First-principles data

When monoclinic C18N2S2Br2F10 [P21/c, #14] is calculated with r2SCAN+rVV10, the electrons per atom (filled shells, C 2p) is 2.3, the band centre from the valence band top (filled shells, C 2p) is -6.13 eV, the electrons per atom (filled shells, N 2p) is 3.5, the band centre from the valence band top (filled shells, N 2p) is -4.09 eV, the electrons per atom (filled shells, S 3p) is 3.7 and the band centre from the valence band top (filled shells, S 3p) is -4.08 eV. We ran HSE06 on rhombohedral RbNdO2 [R-3m, #166] (remark: 4f levels left out) and found that its theoretical band gap is 4.84 eV. We ran r2SCAN+rVV10 on monoclinic AlNb2Te4 [P21/c, #14] and found that its magnetic moment is 0.07 μB/atom. We ran r2SCAN on orthorhombic La12InGe5 [Immm, #71] and found that its resistivity times mean free path along worst axis is 67.0 ×10⁻¹⁶ Ω m². When orthorhombic MgTi2O5 [Cmc21, #36] is calculated with r2SCAN (remark: signs depend on the cell's orientation), the ions' part of the Pockels coefficient (r33) is -8.74 pm/V, the ions' part of the Pockels coefficient (r13) is -6.05 pm/V, the ions' part of the Pockels coefficient (r42) is -0.51 pm/V, the ions' part of the Pockels coefficient (r51) is 0.12 pm/V and the ions' part of the Pockels coefficient (r23) is -0.09 pm/V. When CaGe(BO3)2 [R-3] is calculated with r2SCAN, the rms displacement at 298 K (Ca, c) is 0.073 Å, the rms displacement at 298 K (Ca, perpendicular to c) is 0.082 Å, the rms displacement at 298 K (Ge, c) is 0.066 Å, the rms displacement at 298 K (Ge, perpendicular to c) is 0.054 Å, the rms displacement at 298 K (B, c) is 0.076 Å and the rms displacement at 298 K (B, perpendicular to c) is 0.062 Å. When neutral zinc on the mercury site (Zn(Hg)) (site 2 of 4) in trigonal MgHg4Zn3S8 [P3m1, #156] (cell size N_atoms = 48) is calculated with r2SCAN, the theoretical widest gap near the Fermi level is 0.876 eV and the theoretical gap between filled and empty levels is 0.876 eV. We ran r2SCAN+rVV10 on the (0001) trigonal GaGeAsS surface [P3m1, #156] (terminated by As over Ge, from the bulk band edges) and found that its surface electron affinity is 4.16 eV. We ran r2SCAN on Ti6AgSn [P-6m2] and found that its largest spin moment within a sphere is 1.12 μB. We ran r2SCAN on tetragonal BaSrCa2Pd [P4/mmm, #123] and found that its permittivity at 633 nm (ε1) is -4.5 and its permittivity at 633 nm (ε2) is 7.9. When Y8Bi3Te4Se [R-3m] is calculated with r2SCAN+rVV10 (remark: metallic, and in good metals electrons carry most of the heat), the bulk over shear modulus is 1.79, the longitudinal sound speed is 4.10 km/s, the transverse sound speed is 2.32 km/s, the mean sound speed is 2.58 km/s, the Debye temperature is 250 K and the minimum lattice thermal conductivity is 0.51 W/(m K). We ran HSE06 on the (01-120) surface of CdIn4As4S [R3m] (ending in CdIn4As4S over CdIn4As4S, from the bulk band edges) and found that its surface ionization energy is 5.25 eV. We ran HSE06 on monoclinic GeTeBr [C2/m, #12] and found that its theoretical least direct gap is 1.70 eV, its theoretical band gap with spin-orbit coupling is 1.27 eV and its theoretical least direct gap with spin-orbit coupling is 1.57 eV. We ran r2SCAN on Na3BiMg2O6 [C2/m] (at 300 K) and found that its lattice thermal conductivity within one 100 nm grain (a) is 5.1 W/(m K), its lattice thermal conductivity within one 100 nm grain (b) is 4.9 W/(m K) and its lattice thermal conductivity within one 100 nm grain (c) is 2.9 W/(m K). When orthorhombic Ca2Ir2B [Immm, #71] is calculated with r2SCAN, the states at the Fermi level is 0.26 per eV per atom. We ran r2SCAN + SOC on orthorhombic BaCu2CrS4 [I222, #23] and found that its orbital moments (spins along b, Cr) is -0.021 μB. We ran PBE on monoclinic NiPS3 [C2/m, #12] and found that its spin moment of Ni is 1.15 μB. Experimentally, it has an ordered moment of 1.05 μB (monoclinic layered honeycomb, for Ni, quoted from earlier experiment). When the (100) surface of ZrTi3Mn4Fe4 [P-4m2] is calculated with r2SCAN, the surface energy is 2.21 J/m2. When a-Ge0.22As0.29Sb0.1Te0.39 is calculated with r2SCAN with HSE06's shift (remark: a learned potential made the glass), the refractive index at 1550 nm is 4.600. We ran r2SCAN+rVV10 on TiS2Cl2 [C2/m] and found that its hole mass (at 3° from [101]) is 1.2 m_e, its hole mass (along [10−1]) is 4.8 m_e and its hole mass (along b) is 20 m_e. We ran PBEsol on the (110) tetragonal Ti2Rh surface [I4/mmm, #139] (6.4 Å thick layer) and found that its density of states within about 0.2 eV of the Fermi level is 1.512 states/eV per atom. When CuCo4GaSe8 [F-43m] is calculated with r2SCAN, the mean Bader basin volume (Cu) is 15.5 Å³, the mean Bader basin volume (Co) is 10.3 Å³, the mean Bader basin volume (Ga) is 15.1 Å³ and the mean Bader basin volume (Se) is 23.0 Å³. We ran PBEsol on Ga2BSb3 [P3m1] and found that its formation energy is 0.19 eV/atom. When monoclinic Cu2ZnSiO4 [C2/m, #12] is calculated with HSEsol, the theoretical band gap is 2.61 eV.